First-principles data

Q: What does r²SCAN+U give for CrO (P4<sub>2</sub>/mmc)?
A: The cell volume per atom is 11.8 Å³ per atom.

Experiment gives K2MoO4 (C2/m) a volume of 18.21 Å³/atom (diffraction).
Q: What does GGA-PBE give for K<sub>2</sub>MoO<sub>4</sub> (C2/m)?
A: The cell volume per atom is 19.1 Å³ per atom.

As measured, unstrained RuO2 (P42/mnm) has a volume of 10.46 Å³/atom (diffraction).
Q: What does r²SCAN give for rutile-type RuO<sub>2</sub> (+1.5% [110] uniaxial strain)?
A: The cell volume per atom is 10.5 Å³ per atom.

In experiments on RbNdTe2 (R-3m), the volume is 38.70 Å³/atom (diffraction).
Task: estimate the GGA-PBE result for RbNdTe2 (P63/mmc).
Answer: cell volume per atom 40.1 Å³ per atom

Task: estimate the r²SCAN result for Ru<sub>2</sub>RhPt (P4mm).
Answer: cell volume per atom 14.0 Å³ per atom

Measurements on NiAl (Pm-3m) find a volume of 11.96 Å³/atom (diffraction).
Task: estimate the r²SCAN result for B2 NiAl (Pm-3m).
Answer: cell volume per atom 11.7 Å³ per atom

Task: estimate the r²SCAN result for EuCN<sub>2</sub> (Pnma).
Answer: cell volume per atom 16.1 Å³ per atom

Task: estimate the r²SCAN result for Dy<sub>3</sub>Rh<sub>2</sub>PdBi<sub>3</sub> (P-62m).
Answer: cell volume per atom 22.6 Å³ per atom